Computed values

Mg3AgCu2 (P4/mmm); HSE06; average volume per atom: 16.7 Å³/atom
ZrNi<sub>6</sub>Al (P4/mmm), at p = 16 GPa; r2SCAN; average volume per atom: 11.1 Å³/atom
MoSi<sub>2</sub>N<sub>4</sub> (P6<sub>3</sub>/mmc); r2SCAN; average volume per atom: 10.4 Å³/atom
Cl (Cmce); PET-MAD-S 1.6+D3(BJ) (machine-learned potential); average volume per atom: 26.6 Å³/atom; vs experimental value: volume 27.89 Å³/atom (55 K, diffraction)